Simulation summary

r2SCAN+rVV10 predicts that KLiIn2I8 (P-3) has an average Bader charge of K of 0.91 e, an average Bader charge of Li of 0.91 e, an average Bader charge of In of 1.14 e and an average Bader charge of I of -0.51 e. DFT (r2SCAN) predicts that tetragonal intermetallic Ru3PtNiAl5 (P4mm) ([001], [100] shear strain component = +1.5%) has a theoretical band gap E_g of 0.0 eV. DFT (r2SCAN) gives tetragonal intermetallic SrRhZn (P4/nmm) a mean density of states in a window of roughly ±0.2 eV centred on E_F of 0.482 states/eV per atom, a Drude plasma energy ħω_p averaged over directions of 4.261 eV, a Drude plasma frequency for light polarized in the basal plane of 4.940 eV, a c-axis Drude plasma frequency of 2.381 eV, a ρ × λ (directional average) of 15.84 10⁻¹⁶ Ω m² and a basal-plane ρλ of 12.25 10⁻¹⁶ Ω m². Experiment gives Li3VO4 (Pmn21) a volume of 10.65 Å³/atom (diffraction). DFT (r2SCAN) predicts that γ-trilithium vanadate has a V/N of 11 Å³ per atom. DFT (r2SCAN) gives orthorhombic Mn5Fe5Si6 (manganese iron silicide) (Amm2) a G of 81 GPa. DFT (r2SCAN) predicts that Ba6RhPt2Ag (R3) has an average Bader volume of Ba of 36.4 Å3, an average Bader volume of Rh of 43.2 Å3, an average Bader volume of Pt of 44.4 Å3 and an average Bader volume of Ag of 49.7 Å3. DFT (r2SCAN) gives tetragonal intermetallic HfPdAl2 (P4/mmm) an electric field gradient V_zz at Hf of 12.0 ×10²¹ V/m², an EFG asymmetry parameter η at the Hf site of 0.00, a Hf quadrupolar coupling constant C_Q (absolute value) of 975 MHz, a maximum hafnium nuclear quadrupole resonance (NQR) frequency of 209 MHz, an electric field gradient V_zz at Pd of 1.30 ×10²¹ V/m² and an EFG asymmetry parameter η at the Pd site of 0.00. r2SCAN+rVV10 with HSE06 band edges predicts that Co on Mg's site in MgZnSe2 (Pmn21) (in the growth that favours it most) has a formation energy with the Fermi level at midgap of 0.14 eV. DFT (r2SCAN) gives trigonal LaCuZnP2 (lanthanum copper zinc phosphide) (P3m1) a 298 K rms displacement ⟨u_c²⟩^(1/2) of lanthanum atoms of 0.080 angstrom, a √⟨u_⊥c²⟩ of La at 298 K of 0.074 angstrom, a 298 K rms displacement ⟨u_c²⟩^(1/2) of copper atoms of 0.109 angstrom, a √⟨u_⊥c²⟩ of Cu at 298 K of 0.110 angstrom, a 298 K rms displacement ⟨u_c²⟩^(1/2) of zinc atoms of 0.089 angstrom and a √⟨u_⊥c²⟩ of Zn at 298 K of 0.102 angstrom. DFT (r2SCAN) gives Pm(BH4)3 (Fm-3c) an electron band mass of 0.74 m_0. DFT (r2SCAN) predicts that Y2AgIn (Fm-3m) has a phonon cutoff energy of 21 meV. In the lab, TiCo (Pm-3m) shows a C44 of 68 GPa (rectangular parallelepiped resonance). r2SCAN+rVV10 gives B2 TiCo (Pm-3m) an elastic modulus C33 of 284 GPa, an elastic modulus C44 of 93.2 GPa and an elastic modulus C66 of 93.2 GPa. r2SCAN+rVV10 predicts that Cs2KTbCl6 (Fm-3m) (remark: 4f levels left out) has a ΔE_hull of 13 meV atom⁻¹ and a calculated density of 3.29 g cm⁻³. DFT (r2SCAN) gives Y4Au3Li (P4/mmm) (-2.4% biaxial strain in the (001) plane) an ε_zz (z normal to the (001) plane) of 2.335 %. DFT (r2SCAN) predicts that orthorhombic intermetallic HoNiGa2 (Cmcm) has an electron occupation of the 5d subshell per holmium atom of 2.2, a band center ε_5d − E_F of occupied Ho states of -2.57 eV, an electron occupation of the 3d subshell per nickel atom of 8.8, a band center ε_3d − E_F of occupied Ni states of -1.99 eV, an electron occupation of the 4s subshell per gallium atom of 1.1 and a band center ε_4s − E_F of occupied Ga states of -6.68 eV. r2SCAN+rVV10 gives orthorhombic CaRhAs2 (calcium rhodium arsenide) (Cmcm) a total magnetic moment per atom of 0.0 Bohr magnetons per atom. r2SCAN+rVV10 shifted to the HSE06 gap predicts that orthorhombic SrLaAgSeS2 (Cmcm) has a theoretical energy difference ΔE (absorption onset minus band gap) of 0.46 eV, a direct absorption edge (α = 10 μm⁻¹) of 3.77 eV, an absorption coefficient at 589 nm from direct transitions of 0.00 per μm and an ideal solar conversion efficiency of a 0.5 micron thick PV cell without phonon-assisted absorption of 4.4 %. PET-MAD-S 1.6+D3(BJ) (machine-learned potential) gives tetragonal AuCuGa2Se4 (gold copper gallium selenide) (I-42m) a highest Γ-point phonon frequency of the simulation cell of 252.4 cm^-1. r2SCAN+rVV10 predicts that monoclinic Li2MgSnS4 (lithium magnesium tin sulfide) (Pc) has a V/N of 22 Å³ per atom. HSE03 gives orthorhombic Al4Co4Ni4Cu3Ag (Immm) a theoretical band gap E_g of 0.0 eV. DFT (r2SCAN) gives the (110) surface of orthorhombic Mg2CdSe3 (magnesium cadmium selenide) (Cmc21) a surface ionisation energy of 6.5 eV. DFT (r2SCAN) gives orthorhombic intermetallic Zr2Cu2Ga (Immm) a total magnetic moment per atom of 0.2 Bohr magnetons per atom. HSE06 + SOC gives holes in Ca4PtO6 (R-3c) (remark: The holes are so heavy that they may hop rather than move in bands, which the calculation assumes) a thermopower S with 1e+18 carriers/cm³ at 600 K of 811 uV/K, a thermopower S with 1e+19 carriers/cm³ at 600 K of 613 uV/K, a thermopower S with 1e+20 carriers/cm³ at 600 K of 414 uV/K and a thermopower S with 1e+21 carriers/cm³ at 600 K of 213 uV/K. DFT (r2SCAN) gives hexagonal Zr2NiAsP (P63/mmc) a room-temperature resistivity of 43 uOhm cm.